- Rb2TlRhBr6 (space group Fm-3m): r2SCAN+rVV10 electric field gradient (EFG) Vzz at rubidium nuclei 0.00 ×10²¹ V/m², electric field gradient (EFG) Vzz at thallium nuclei 0.00 ×10²¹ V/m², electric field gradient (EFG) Vzz at rhodium nuclei 0.00 ×10²¹ V/m², electric field gradient (EFG) Vzz at bromine nuclei 40.0 ×10²¹ V/m², Br-site field-gradient asymmetry parameter 0.00, abs(CQ) for Br 298 MHz
- Ba2Pt3AgSb4 (space group P-4m2): r2SCAN+rVV10 energy width ΔE of the hyperbolic window 0.00 eV, average interband contribution to Im(ε) in the 800–2500 nm range 26
- Cu2Ga2Se3S (space group C2): r2SCAN meta-GGA most intense Raman peak 205 cm^-1, strongest Raman peak area as % of total spectral area 43, scattering efficiency of the strongest Raman-active phonon 8800 ×10⁻⁹ per cm per sr, total Raman scattering efficiency 21000 ×10⁻⁹ per cm per sr, ⟨ε∞⟩ 8.91
- NaSr2InI2Br4 (space group P1), pressurized to 1 GPa: r2SCAN meta-GGA mean atomic volume 37 Å³ per atom
- CaMnRuO6 (space group P312): r2SCAN+U normalized volume derivative of the magnetic moment, (V/M)(dM/dV) 0.26, K 102 GPa
- TiNiAl2 (space group Cmcm): HSE06 hybrid DFT (remark: doubtful: the average over energy may be far from the value at the Fermi level itself, and can even change the other way) electronic DOS in a window of about ±0.2 eV centered on the Fermi energy 0.347 states/eV per atom
- Zr2PI2 (space group P-3m1): r2SCAN+rVV10 unscreened plasma energy of the conduction electrons 3.48 eV, smallest eigenvalue of the unscreened plasma frequency tensor 0.54 eV, lowest bulk plasmon energy 18.34 eV, solar absorptivity of the opaque material 61 %, daylight transmittance of a 10 nm film 60 %, energy width ΔE of the hyperbolic window 0.64 eV
- Ag3PtF7 (space group Cm): r2SCAN meta-GGA C46 -3.7 GPa
- MnRh5Pd2 (space group I4/mmm): r2SCAN meta-GGA per-atom electron population of the occupied Mn(3d) states 5.5, centre of gravity of the occupied Mn 3d states with respect to the Fermi energy -2.94 eV, per-atom electron population of the occupied Rh(4d) states 8.2, centre of gravity of the occupied Rh 4d states with respect to the Fermi energy -2.76 eV, per-atom electron population of the occupied Pd(4d) states 9.2, centre of gravity of the occupied Pd 4d states with respect to the Fermi energy -3.08 eV
- Zr4Cu3Ga (space group Pmm2): r2SCAN meta-GGA orbital-resolved DOS at EF for Zr 4d (eV⁻¹ per Zr atom) 1.29, orbital-resolved DOS at EF for Cu 3d (eV⁻¹ per Cu atom) 0.16, orbital-resolved DOS at EF for Ga 4s (eV⁻¹ per Ga atom) 0.019, orbital-resolved DOS at EF for Ga 4p (eV⁻¹ per Ga atom) 0.36
- K6H2I3Cl (space group C2/m): r2SCAN+rVV10 calculated band gap 4.2 eV
- CrTi2S6 (space group C2/m), at 300 K: r2SCAN+rVV10 frequency below which phonons contribute 50% of κL in 100 nm grains 74 cm^-1, frequency below which phonons contribute 90% of κL in 100 nm grains 166 cm^-1
- Y5Cu2Al (space group I4/mcm): r2SCAN meta-GGA net magnetic moment μ 0.1 μB/atom
- YbH2 (space group Pnma): r2SCAN meta-GGA pressure derivative of the band gap -4.7 meV/GPa, calculated dE_g/d ln V 0.28 eV, calculated direct band gap deformation potential ∂Eg,dir/∂ln V 0.21 eV, K 59.7 GPa [observed: bulk modulus = 40.2 GPa (powder, compression in methanol-ethanol)]
- Ca2CoZnC (space group P4/mmm): r2SCAN meta-GGA average interband contribution to Im(ε) in the 800–2500 nm range 22
- CsMgH3 (space group R-3m), Zn_Mg, Wyckoff site 3b, x = 0, y = 0, z = 0.5, at equilibrium with the host's decomposition phases: r2SCAN with HSE06 band edges defect formation energy at mid-gap 1.30 eV
- B1 calcium sulfide: r2SCAN meta-GGA mass per unit volume 2.60 g/cm³, ΔE vs. competing phases -399 meV atom⁻¹, cohesive energy per atom 4.98 eV/atom [observed: density = 2.58 g/cm³ (oldhamite, cubic), cohesive energy = 219.1 kcal/mol (rock salt)]
- Li2Hg(HF2)F4 (space group C2/m): r2SCAN meta-GGA average Bader volume of Li 2.9 Å³, average Bader volume of Hg 16.4 Å³, average Bader volume of H 0.8 Å³, average Bader volume of F 14.1 Å³
- stannite Ag2CdGeSe4, hole carriers: HSE06 with spin–orbit coupling largest ratio of power factor to scattering time at 300 K with a thermopower of at least 100 μV/K in magnitude 8.1 ×10¹⁰ W/(m K² s)
- B4NP2As (space group Pm): DFT (PBEsol) mean atomic volume 10 Å³ per atom
- Mg7Ir2Au2 (space group P-1): r2SCAN meta-GGA plasma frequency 3.92 eV, r.m.s. Fermi speed 5.25 ×10⁵ m/s, ρλ 18.4 ×10⁻¹⁶ Ω m², ωp,min 3.67 eV, highest plasma frequency ωp in any direction 4.26 eV, ρ0λ along the best axis 15.1 ×10⁻¹⁶ Ω m²
- cerussite (lead carbonate), V_O, position 8d, fractional coordinates 0.09, 0.04, 0.82, growth limit with the lowest E_form for this defect: r2SCAN with HSE06 band edges (remark: further charges may be stable) defect formation energy at mid-gap 1.59 eV
- ordered BaSn0.5Ge0.5 (space group Amm2), (001) in-plane biaxial strain of +2.25%: optB88-vdW mean atomic volume 39 Å³ per atom
- K2NaMnO4 (space group Fddd): HSE06 hybrid DFT high-frequency relative permittivity 2.79, index of refraction 1.67, n_max − n_min 0.025, sub-gap reflectivity R 0.063, αel 11.1 Å³ per formula unit
- Sr3Al2Ge4 (100) surface (space group C2/m), half a plane of Sr termination above SrGe: r2SCAN meta-GGA outward displacement of the outermost Sr atoms relative to the slab centre -0.41 Å
- SrHfO3 (space group R-3c), neutral Sr-on-Hf antisite, 40-atom cell: DFT-LDA total spin moment ms of the cell 2 Bohr magnetons, largest local magnetic moment (spin contribution) 0.196 Bohr magnetons
- Zr(0001) on Hf-ended SrHfO3(010) (orthorhombic perovskite structure): r2SCAN+rVV10 (remark: this method failed a lab check: a work of adhesion's change between two substrates) work of separation 1.95 J/m², work of adhesion (capped at twice the metal surface energy) 1.95 J/m², contact angle 90.1 deg
- antifluorite magnesium germanide: r2SCAN+rVV10 mean atomic volume 21 Å³ per atom
- WNi3Zn2 (space group P4/mmm): MACE-MPA-0 (machine-learned potential) formation enthalpy -0.2 eV/atom
- Ba3Bi2Se6 (space group C2/m): r2SCAN+rVV10 shifted to the HSE06 gap calculated absorption onset relative to the band gap 0.71 eV, direct optical absorption onset E_onset at 10 μm⁻¹ 2.60 eV, linear absorption coefficient (direct transitions, 589 nm) 1.7 per μm, photovoltaic efficiency limit of a 0.5 μm film from direct optical transitions 16.9 %
- AgHg2InSe4 (space group Cm): r2SCAN meta-GGA formation enthalpy -0.4 eV/atom
- BaAg2(CO3)2 (space group P-3): r2SCAN+rVV10 electron eff. mass (ab plane) 0.58 m0, me* along c 0.97 m0